DFT results

Cs5CuI4 in P4/m
functional: HSE06
computed least direct gap: 2.32 eV

ZnV2O6 in R3, #146
functional: r2SCAN+rVV10
computed least direct gap: 2.62 eV
experiment: ZnV2O6 (C2/m): smallest direct gap 2.6 eV (powder, diffuse reflectance)

BaSnF6 in R-3
functional: r²SCAN
computed least direct gap: 6.38 eV

Rb2MnF4 in I4/mmm
functional: HSE06
computed least direct gap: 4.98 eV

Al2SiCN2 in Cmc21, #36
functional: r²SCAN
computed least direct gap: 4.40 eV

AgCu2TaSe4 in P-42m, #111
functional: HSE06
computed least direct gap: 2.98 eV

Ba2CaMgSn2 in P-4m2, #115
functional: HSE06
computed least direct gap: 0.39 eV

UMoO6 in P21/m, #11
functional: HSE06
computed least direct gap: 2.23 eV